Computed values

1. tetragonal Pt7MgSb2 (I4/mmm): DFT-r2SCAN ρλ product along the least favorable axis 12.8 ×10⁻¹⁶ Ω m²
2. triclinic ZnTa8Zr7C16 (P-1): DFT-r2SCAN total magnetic moment per atom 0.0 μB/atom
3. RbAcPtO3 (C2/m): DFT-r2SCAN actinium 5f occupation number per atom 0.5, normalized first moment of the occupied Ac 5f projected density of states about the VBM -3.22 eV, oxygen 2p occupation number per atom 4.8, normalized first moment of the occupied O 2p projected density of states about the VBM -3.46 eV
4. orthorhombic PtCaSi2 (Cmcm): DFT-r2SCAN shortest Pt–Si bond length 2.40 Å, shortest Ca–Si bond length 3.15 Å
5. CsNiCl3-type cesium cadmium bromide, excess electron self-trapped as a small polaron: r2SCAN+rVV10 trapping energy E_trap 0.41 eV, level position below the CBM 1.56 eV, lattice deformation energy 1.15 eV, migration barrier 0.20 eV
6. cubic NiCu2Si (F-43m): DFT-r2SCAN atomic volume 11 Å3/atom
7. orthorhombic Zn5Au6Ca3 (Pmmn): DFT-r2SCAN density of states at the Fermi level 0.38 per eV per atom
8. orthorhombic TiS (titanium monosulfide) (Pnma): DFT-HSE06 calculated band gap Eg 0.0 eV
9. RbGaPH (P3m1): r2SCAN + spin-orbit coupling ΔSO 0.072 eV, spin splitting of the valence band 7 meV, VB spin-splitting coefficient α 0.24 eV Å, spin-splitting energy ΔE (CB) 0.00 meV
10. tetragonal CaCrO4 (calcium chromate) (I4_1/a): DFT-r2SCAN upper limit of the phonon spectrum 990 1/cm, maximum ωLO(Γ) 990 1/cm, phonon band center 401 1/cm, Debye characteristic temperature from the first moment of the phonon spectrum 769 K, widest gap in the phonon density of states 406 1/cm, vibrational energy at 0 K 74.5 meV/atom
11. rhombohedral MoAg3O3F3 (R3): DFT-r2SCAN (remark: signs depend on the cell's orientation) second-order NLO tensor element d33 -8.26 pm/V, second-order NLO tensor element d31 5.04 pm/V, second-order NLO tensor element d22 -3.99 pm/V, second-order NLO tensor element d11 2.99 pm/V
12. orthorhombic Li2HfO3 (lithium hafnate) (Cmmm), temperature: 300, mass of: Li, mass: 39.1: Boltzmann equation in the hybrid HSE06, with Li's mass set to 39.1 direction-averaged lattice thermal conductivity κ_lat at 300 K from the HSE06 phonon BTE with one element's atomic mass altered 7.23 W/m·K, κL along the highest-κL direction with one element's mass modified (BTE, HSE06, 300 K) 9.27 W/m·K, lattice thermal conductivity along the least conductive direction at 300 K (BTE, HSE06, atomic mass of one element changed) 3.93 W/m·K, lattice thermal conductivity anisotropy ratio κ_max/κ_min at 300 K (BTE, HSE06, one element's mass changed) 2.36, mean lattice thermal conductivity κl at 300 K from HSE06 Boltzmann transport, with all elements monoisotopic and one assigned a different mass 7.28 W/m·K, HSE06-BTE average phonon linewidth normalized by frequency at 300 K with mass substitution on one element 4.72 %
13. tetragonal BiAl2As (I-42d), temp. 300 K: r2SCAN+rVV10 frequency at 50% cumulative lattice thermal conductivity 36 1/cm, frequency at 90% cumulative lattice thermal conductivity 75 1/cm
14. ScCu6Al (Pm-3): DFT-r2SCAN imaginary part of the interband dielectric function at 0.5 eV 17, imaginary part of the interband dielectric function at 0.75 eV 12, imaginary part of the interband dielectric function at 1 eV 20, imaginary part of the interband dielectric function at 1.25 eV 32, imaginary part of the interband dielectric function at 1.5 eV 34, imaginary part of the interband dielectric function at 2 eV 27
15. orthorhombic IrY3 (Pnma), (001) slab, top layer 2 Y, then Y: DFT-r2SCAN work function Φ 2.7 eV
16. La2O3, N migration by the interstitial mechanism, hexagonal, charge +3: RPA+ on HSE06's orbitals (remark: this method missed its lab check) hopping barrier within the (0 0 1) plane 0.49 eV
17. orthorhombic CdSr2As2 (Cmc2_1): r2SCAN+rVV10 mean on-site force constant Φii of Sr 73 N/m, mean on-site force constant Φii of Cd 79 N/m, mean on-site force constant Φii of As 93 N/m
18. hexagonal NiRu2Mo3 (P-6m2): DFT-PBEsol incompressibility 282 GPa
19. cuprite (cuprous oxide), +1.5% shear deformation between [110] and [001]: DD-r2SCANH calculated band gap Eg 1.8 eV; vs lab value: unstrained Cu2O (cuprite, Pn-3m): band gap = 2.17 eV (single crystal, 1.2 K, optical absorption)
20. rhombohedral Zn2CdMgS4 (R3m), -1.5% equibiaxial strain in (0001): DFT-r2SCAN electron band mass 0.21 m_e
21. tetragonal Al5La10Br4 (I4/mcm): r2SCAN+rVV10 real part ε1 of the complex permittivity for 633 nm light -0.27, imaginary relative permittivity (2nk) at 633 nm 17
22. tetragonal Rh2NiPa (P4/mmm): DFT-r2SCAN orbital-resolved DOS at EF for Pa 6d (eV⁻¹ per Pa atom) 0.17, orbital-resolved DOS at EF for Pa 5f (eV⁻¹ per Pa atom) 0.20, orbital-resolved DOS at EF for Ni 3d (eV⁻¹ per Ni atom) 1.05, orbital-resolved DOS at EF for Rh 4d (eV⁻¹ per Rh atom) 0.60
23. Y2InZrN2 (P63/mmc), spin-orbit: if heavy: linear response in r2SCAN r2SCAN electron-phonon coupling constant λ including any spin-orbit correction 0.31
24. monoclinic FeSbO2F2 (C2/c): r2SCAN+U Fe RMS displacement per axis at 298 K 0.070 Å, Sb RMS displacement per axis at 298 K 0.078 Å, O RMS displacement per axis at 298 K 0.088 Å, F RMS displacement per axis at 298 K 0.102 Å